Calculated properties

| compound | symmetry | system | functional | remark | result | experimental value |
|---|---|---|---|---|---|---|
| FrClO₄ | Pnma, No. 62 | - | DFT (r2SCAN) | - | nearest neighbours (Cl–O) 1.44 Å; nearest neighbours (Fr–O) 3.23 Å | - |
| LaMoN₃ | R3c, No. 161 | (112̄0) face, top layer half a layer of N, then half a layer of N and N, from the bulk band edges | hybrid DFT (HSE06) | - | surface ionization energy 5.7 eV | - |
| C₄H₆FO₆Tb | C2/m, No. 12 | - | hybrid DFT (HSE06) | - | electronic permittivity 2.51; refractive index 1.59; birefringence 0.169; reflectance below the gap 0.051; electronic polarisability 13.6 Å³ per formula unit | - |
| MgTi2Pt3 | Cmmm | - | DFT (r2SCAN) | - | states at the Fermi level 0.54 per eV per atom | - |
| YAgAs2 | I4/mmm | - | DFT (r2SCAN) | - | mean Bader charge (Y) 1.79 e; mean Bader charge (Ag) 0.02 e; mean Bader charge (As) -0.90 e | - |
| HfNbTa2Ge2 | Cmcm | at 2.5 GPa | hybrid DFT (HSE06) | - | density of states within about 0.4 eV of the Fermi level 0.313 states/eV per atom | - |
| Sm₂CoScO₆ | P2₁/c, No. 14 | cobalt vacancy | r2SCAN with HSE06 band edges | further charges may be stable; 4f levels left out | transition level above valence band (+1/-3) 0.98 eV; transition level below conduction band (+1/-3) 3.33 eV | - |
| CsRbPaO4 | I4mm | - | DFT (r2SCAN) | - | electrons per atom (filled shells, Pa 5f) 1.6; band centre from the Fermi level (filled shells, Pa 5f) -1.62 eV; electrons per atom (filled shells, O 2p) 4.7; band centre from the Fermi level (filled shells, O 2p) -1.78 eV | - |
| Rh2O3(II)-type alumina | - | manganese-for-aluminum substitution | r2SCAN with HSE06 band edges | further charges may be stable | emission width at 300 K (hole capture at charge -1) 0.80 eV | - |
| ZnIn₂SnO₆ | R3, No. 146 | - | r2SCAN+rVV10 | - | shear modulus 71 GPa; Young's modulus 188 GPa | - |
| Sb4S5 | P21 | - | hybrid DFT (HSE06) | - | calculated band gap 2.0 eV | - |
| amorphous Mo58N33Ti9 | - | - | DFT (r2SCAN) | a learned potential made the glass; some cells are partly ordered | density 8.43 g/cm³ | - |
| calcite-type iron borate | - | -2% uniaxial strain along [0001] | DFT (r2SCAN) | - | volume 9 Å³/atom | unstrained FeBO3 (R-3c): volume 8.95 Å³/atom (diffraction) |
| Rb₂Ag₄S₃ | C2/m, No. 12 | rubidium interstitial, in the growth that favours it most | r2SCAN with HSE06 band edges | - | formation energy with Fermi level at valence band top (charge +1) 1.52 eV; formation energy with Fermi level at valence band top (charge 0) 2.43 eV | - |
| Ca₂Cu₂Ga | C2/c, No. 15 | (010) face, 11.1 Å film | HSEsol | doubtful: it includes the strain energy of another functional's geometry | surface energy 0.9 J/m2 | - |
| hexagonal lanthanum oxide | P3̄m1, No. 164 | pair made of a fluorine-for-oxygen substitution and an oxygen interstitial | DFT (r2SCAN) | F_O–O_i(-1) has rearranged away from the named sites; the host may rearrange around F_O–O_i(-3) | transition level above valence band (-1/-3) 4.38 eV | - |
| Y₂Ru₂Ga₂C | C2/m, No. 12 | - | DFT (r2SCAN) | - | plasma frequency 3.32 eV; rms Fermi velocity 4.41 ×10⁵ m/s; resistivity times mean free path 20.9 ×10⁻¹⁶ Ω m²; lowest plasma frequency 2.12 eV; highest plasma frequency 4.26 eV; resistivity times mean free path along best axis 13.4 ×10⁻¹⁶ Ω m² | - |
| Sr₆YAl(BO₃)₆ | R3̄, No. 148 | magnesium-for-yttrium substitution | r2SCAN with HSE06 band edges | further charges may be stable | zero phonon line (electron capture at charge 0) 5.19 eV; relaxation energy (electron capture at charge 0) 1.37 eV; mean phonon energy (electron capture at charge 0) 81 meV; lower bound on the Huang Rhys factor (electron capture at charge 0) 16.9; classical barrier to nonradiative capture (electron capture at charge 0) 2.66 eV; emission peak if radiative (electron capture at charge 0) 3.82 eV | - |
| C₁₀H₁₀FNO₃S | P1̄, No. 2 | - | r2SCAN+rVV10 | - | mean electron effective mass 12.00 m_e | - |
| titanium diselenide | R3̄m, No. 166 | nanosheet, 3 layers | optB88-vdW | - | cleavage energy 0.3 J/m2 | - |
| Ag₂CdSiS₄ | Pc, No. 7 | carriers: holes, per-atom: 0.1 | DFT (r2SCAN) | - | superconducting temperature with 0.1 holes per atom in r2SCAN 3.1 K; superconducting temperature by anisotropic theory with 0.1 holes per atom in r2SCAN 3.4 K; electron-phonon coupling λ with 0.1 holes per atom in r2SCAN 0.74; logarithmic mean energy of the phonons that couple with 0.1 holes per atom in r2SCAN 8.1 meV | - |
| La₂GeI₂ | - | selenium-for-iodine substitution in a sheet, 1 in 14 | hybrid DFT (HSE06) | doubtful: it includes the strain energy of another functional's geometry | substitution energy 0.7 eV | - |
| cubic LaSe (100) grown on monoclinic HgCdO₂ (111̄) | - | - | r2SCAN+rVV10 | - | shortest distance across 2.08 Å; interface dipole -1.90 eV | - |
| CaV2O4 | P21/m | - | r2SCAN+U | - | spontaneous polarisation 0.0 μC/cm² | - |
| Sc₂CoAl₃ | P6₃/mmc, No. 194 | (202̄1) face | DFT (r2SCAN) | - | surface energy 1.6 J/m2 | - |
| orthorhombic palladium monosilicide | - | - | AM05 | - | density of states within about 0.4 eV of the Fermi level 0.275 states/eV per atom | - |
| junction between HgₓCd₁₋ₓTe (x = 0.625) and CdTe, coherently strained to (110)-oriented CdTe | - | - | HSE06 + spin-orbit coupling | - | electron barrier from the first layer into the second 0.747 eV; hole barrier from the first layer into the second 0.309 eV; calculated first layer's gap 0.210 eV; calculated second layer's gap 1.266 eV | - |
| Sn3SeS3 | P21/m | holes | HSE06 + spin-orbit coupling | - | Seebeck coefficient at 900 K (doping 1e+18 per cm³) 26 μV/K; Seebeck coefficient at 900 K (doping 1e+19 per cm³) 78 μV/K; Seebeck coefficient at 900 K (doping 1e+20 per cm³) 136 μV/K; Seebeck coefficient at 900 K (doping 1e+21 per cm³) 31 μV/K | - |
| wurtzite GaN | P63mc | Be on Ga's site next to P on N's site | hybrid DFT (HSE06) | Be_Ga–P_N can rearrange into a lower defect | transition level above valence band (+1/0) 0.81 eV; transition level below conduction band (+1/0) 2.39 eV; transition level above valence band (0/-1) 1.14 eV; transition level below conduction band (0/-1) 2.06 eV | - |
| A15 Zr₃Au | - | - | r2SCANh | - | formation energy -0.4 eV/atom | - |
| lithium azide | C2/m, No. 12 | - | vdW-DF-cx | - | bulk modulus 35 GPa | bulk modulus 19.1 GPa (equation of state) |
| Tl2GeSe3 | P-1 | Tl vacancy, site 2i at 0.25 0.18 0.89, in the growth that favours it most | r2SCAN+rVV10 with HSE06 band edges | - | formation energy with Fermi level in mid gap 0.37 eV | - |